Simulation summary

cubic LiCu2Si (space group Fm-3m) was studied in DFT (PBEsol), where its softest optical mode frequency at q = 0 (negative if unstable) equals 139.3 cm⁻¹, its orientation-averaged linear thermal expansion coefficient αL(300 K) equals 17.54 ×10⁻⁶ K⁻¹, its mean Gruneisen parameter ⟨γ⟩ (300 K) equals 1.968, its CP(T = 300 K) equals 90.16 J/(mol K) and its absolute entropy at 298.15 K equals 108.00 J/(mol K).
tetragonal Ti3Ta2Tc3 (space group P4mm) was studied in PET-MAD, harmonic (on a structure that the potential relaxed and DFT didn't), where its MLIP ratio of the top to the bottom of the first phonon gap (1 if gapless) equals 1, its zero-point energy from a machine-learned potential equals 33.4 meV/atom, its harmonic lattice entropy at 298 K from ML force field phonons equals 248.8 J/(mol K) and its lattice specific heat Cv at 298 K (harmonic phonons, ML potential) equals 186.4 J/(mol K).
Within r2SCAN+rVV10, quasi-harmonic to first order, at constant pressure, Na2ZnSiSe4 (space group I-42m) is found to have a CP (r²SCAN, T = 300 K) of 194.4 J/(mol K).
tetragonal KNi2S2 (space group I4/mmm) was studied in PBEsol+DMFT at 600 K with a fixed double counting, paramagnetic, where its calculated paramagnetic-phase band gap from dynamical mean-field theory equals 0.0 eV, its m*/m_band (DMFT) equals 1.8, its DMFT Sommerfeld coefficient Cel/T per formula unit equals 25.3 mJ/(mol K²), its largest DMFT instantaneous local moment m_inst along the spin quantisation axis equals 1.08 μ_B and its largest screened local moment along one axis from paramagnetic DMFT equals 0.3 μ_B. Measurements on KNi2S2 (I4/mmm) find a band gap of 0 eV (a metal, no gap) and a Sommerfeld coefficient of 68 mJ/(mol K²) (from 1.8 to 20 K, from the heat capacity, on a polycrystal).
tetragonal Sr2MgGe2O7 (space group P-421m) was studied in a learned potential, harmonic, at constant volume, on a structure that the potential relaxed and DFT didn't, where its lattice specific heat Cv at 298 K (harmonic phonons, ML potential) equals 224 J/(mol K).
hexagonal HfN (hafnium nitride) (space group P63/mmc) was studied in PBEsol with the coupling to phonons, where its electronic specific heat coefficient γ equals 1.48 mJ/(mol K²). In the lab, HfN (Fm-3m) shows a Sommerfeld coefficient of 2.72 mJ/(mol K²) (nearly stoichiometric composition).
Within PET-OMat, quasi-harmonic to first order, at constant pressure (on a structure that the potential relaxed and DFT didn't), BaCaAu2Ge2 (space group P-3m1) is found to have a molar heat capacity Cp at room temperature using a machine-learning force field of 149.4 J/(mol K).
Within PBEsol, quasi-harmonic to first order, at constant pressure, YbCdGe (space group P-62m) is found to have an isobaric heat capacity Cp at room temperature (PBEsol) of 76.2 J/(mol K).
Within PET-OMAD-S (machine-learned potential), NbAs2 (space group C2/m) is found to have an orientation-averaged linear thermal expansion coefficient αL(300 K) of 8.141 ×10⁻⁶ K⁻¹, a mean Gruneisen parameter ⟨γ⟩ (300 K) of 1.368, a CP(T = 300 K) of 70.59 J/(mol K) and an absolute entropy at 298.15 K of 90.75 J/(mol K).
Within r2SCAN+U+rVV10, harmonic, at constant volume, monoclinic VO2F (vanadium dioxyfluoride) (space group Pm) is found to have a harmonic isochoric heat capacity at 298 K from r2SCAN with a Hubbard U correction of 73.2 J/(mol K).
Li5TaO5 (space group I-4) was studied in PBEsol, quasi-harmonic to first order, at constant pressure, with the electrons' part, if any, where its isobaric heat capacity Cp at room temperature (PBEsol) equals 214 J/(mol K).
Within PET-OMAD-S (machine-learned potential), hexagonal Rh3Ni (space group P-6m2) is found to have a softest optical mode frequency at q = 0 (negative if unstable) of 102.7 cm⁻¹, an orientation-averaged linear thermal expansion coefficient αL(300 K) of 9.792 ×10⁻⁶ K⁻¹, a linear thermal expansion coefficient perpendicular to the c axis at room temperature of 10.38 ×10⁻⁶ K⁻¹, a CTE ∥ c at room temperature of 8.623 ×10⁻⁶ K⁻¹, a mean Gruneisen parameter ⟨γ⟩ (300 K) of 2.642 and a CP(T = 300 K) of 95.72 J/(mol K).
Within PET-OMAD-S (machine-learned potential), tetragonal NbAs (niobium arsenide) (space group I41md) is found to have a softest optical mode frequency at q = 0 (negative if unstable) of 139.4 cm⁻¹, an orientation-averaged linear thermal expansion coefficient αL(300 K) of 7.626 ×10⁻⁶ K⁻¹, a mean Gruneisen parameter ⟨γ⟩ (300 K) of 1.571, a CP(T = 300 K) of 46.58 J/(mol K) and an absolute entropy at 298.15 K of 57.28 J/(mol K). Experimentally, it has a heat capacity of 46.08 J/(mol K) (Weyl semimetal phase, single crystal, 300 K, thermal relaxation calorimetry).
Within DFT (PBEsol), rock-salt LiCl (space group Fm-3m) is found to have an orientation-averaged linear thermal expansion coefficient αL(300 K) of 41.72 ×10⁻⁶ K⁻¹, a mean Gruneisen parameter ⟨γ⟩ (300 K) of 1.874, a CP(T = 300 K) of 49.14 J/(mol K) and an absolute entropy at 298.15 K of 57.82 J/(mol K). In the lab, it shows a linear thermal expansion coefficient of 43.8 10⁻⁶/K (293 K), a Grüneisen parameter of 1.81 (NaCl structure, from thermal data), a heat capacity of 48.39 J/(mol K) (298 K) and a standard entropy of 59.3 J/(mol K) (cubic, 298 K).
hexagonal Be (beryllium) (space group P63/mmc) was studied in PET-OMAD-S (machine-learned potential), where its orientation-averaged linear thermal expansion coefficient αL(300 K) equals 12.78 ×10⁻⁶ K⁻¹, its mean Gruneisen parameter ⟨γ⟩ (300 K) equals 1.376, its CP(T = 300 K) equals 15.92 J/(mol K) and its absolute entropy at 298.15 K equals 8.971 J/(mol K). Experimentally, it has a linear thermal expansion coefficient of 11.3 10⁻⁶/K (hexagonal, 302 K), a Grüneisen parameter of 1.18 (from cV/beta extrapolated to 0 K), a heat capacity of 16.45 J/(mol K) (hexagonal, 298 K) and a standard entropy of 9.5 J/(mol K) (298.15 K, evaluated compilation).
Within DFT (PBEsol), A15 trivanadium silicide (V3Si) is found to have an orientation-averaged linear thermal expansion coefficient αL(300 K) of 7.209 ×10⁻⁶ K⁻¹, a mean Gruneisen parameter ⟨γ⟩ (300 K) of 1.484, a CP(T = 300 K) of 92.96 J/(mol K) and an absolute entropy at 298.15 K of 97.20 J/(mol K). In experiments on it, the linear thermal expansion coefficient is 7.5 10⁻⁶/K (single crystal, 295 K), the heat capacity is 91.4 J/(mol K) (298.15 K) and the standard entropy is 97.9 J/(mol K) (cubic, 298 K).